Experimental results

Researchers measured BaMg2Sb2 (P-3m1, Z = 1, polycrystal, powder X-ray diffraction) and found that its volume of the unit cell is 160 Å³, or 32.01 Å³ per atom.
Researchers measured AmO (fcc, Fm-3m, 8 atoms per cell) and found that its volume of the unit cell is 128.4 Å³, or 16.05 Å³ per atom.